{"compound": "OsSbSe", "space_group": "P2₁/c", "system": "Os-site vacancy", "method": "r²SCAN with HSE06 band edges", "remark": "further charges may be stable", "zero-phonon energy for electron capture at a centre of charge 0 [eV]": 0.91, "lattice reorganization energy λ (e⁻ capture, initial q = 0) [eV]": 0.12, "mean phonon energy of the q → q − 1 electron-capture transition with q = 0 [meV]": 20, "lower-bound estimate of the Huang–Rhys parameter S for electron trapping in charge state 0": 5.8, "classical barrier for electron capture by multiphonon emission at a center of charge 0 [eV]": 1.32, "emission maximum assuming radiative electron capture by a center of charge 0 [eV]": 0.79}
{"compound": "La2Rh5As2", "space_group": "P4/mmm", "method": "r2SCAN meta-GGA", "single-crystal elastic constant C11 [GPa]": 204, "single-crystal elastic constant C12 [GPa]": 76.3, "single-crystal elastic constant C13 [GPa]": 93.1, "single-crystal elastic constant C33 [GPa]": 176, "single-crystal elastic constant C44 [GPa]": 60.0, "single-crystal elastic constant C66 [GPa]": 38.8}
{"compound": "MgGaVO₄ (001)", "space_group": "Imma", "system": "terminated by Ga over V₂O₄, from the bulk band edges", "method": "HSE06 hybrid DFT", "surface ionization energy [eV]": 5.64}
{"compound": "LT-Mg₂NiH₄", "method": "r2SCAN meta-GGA", "average on-site harmonic force constant for magnesium [N/m]": 86, "average on-site harmonic force constant for nickel [N/m]": 264, "average on-site harmonic force constant for hydrogen [N/m]": 80}
{"compound": "Tl₂BaSn₂Se₄", "space_group": "C2/m", "method": "r²SCAN+rVV10", "⟨V_Bader⟩(Tl) [Å3]": 31.4, "⟨V_Bader⟩(Ba) [Å3]": 27.3, "⟨V_Bader⟩(Sn) [Å3]": 24.4, "⟨V_Bader⟩(Se) [Å3]": 35.4}
{"compound": "eulytine-type Bi₄Ge₃O₁₂", "method": "r2SCAN meta-GGA", "modulus of elasticity in shear [GPa]": 45.3, "E-modulus [GPa]": 108, "Poisson's ratio σ": 0.19, "calculated density [g/cc]": 7.06, "K [GPa]": 57.4, "universal anisotropic index": 0.01, "measured": "density = 7.1 g/cm³ (single crystal)"}
{"compound": "SrTi₄O₈", "space_group": "R-3m", "system": "Zr atom occupying a Ti lattice site (site 1 of 2), 1 in 8", "method": "HSE06 hybrid DFT", "electronic density of states near the Fermi level (within about 0.4 eV) [states/eV per atom]": 0.302}
{"compound": "Cs₂PbBr₃F", "space_group": "Immm", "method": "r²SCAN+rVV10", "⟨V_Bader⟩(Cs) [Å3]": 40.6, "⟨V_Bader⟩(Pb) [Å3]": 23.4, "⟨V_Bader⟩(Br) [Å3]": 43.9, "⟨V_Bader⟩(F) [Å3]": 20.3}
{"compound": "Cs₃Ag₂BiBr₈", "space_group": "P-3m1", "method": "r²SCAN+rVV10", "ΔE_hull [meV per atom]": 81, "cohesive energy [eV atom⁻¹]": 2.86, "calculated density [g/cc]": 4.54, "formation energy E_f calculated with spin–orbit coupling (SOC) [eV atom⁻¹]": -1.182}
{"compound": "ZrNi₂Si₂", "space_group": "I4/mmm", "system": "at 2.5 GPa", "method": "GGA-PBEsol", "unit-cell edge length a [angstrom]": 3.714, "c-axis lattice parameter [angstrom]": 9.605, "calculated density [g/cc]": 6.638, "mean nearest-neighbor separation [angstrom]": 2.364, "smallest first-neighbour distance of silicon [angstrom]": 2.238, "d_max from Si to its first coordination shell [angstrom]": 2.303, "measured": "ZrNi2Si2 (I4/mmm) at ambient pressure: a = 3.75, c = 9.68 Å (diffraction)"}
{"compound": "BaCaGa", "space_group": "P4/nmm", "method": "r²SCAN+SOC", "electronic density of states near the Fermi level (within about 0.2 eV) [states/eV per atom]": 0.635}
{"compound": "Mg₃RhIn₃", "space_group": "C2/m", "method": "r2SCAN meta-GGA", "reflectance (λ = 450 nm) [%]": 68, "reflectance (λ = 550 nm) [%]": 66, "reflectance (λ = 633 nm) [%]": 66, "reflectance (λ = 650 nm) [%]": 67}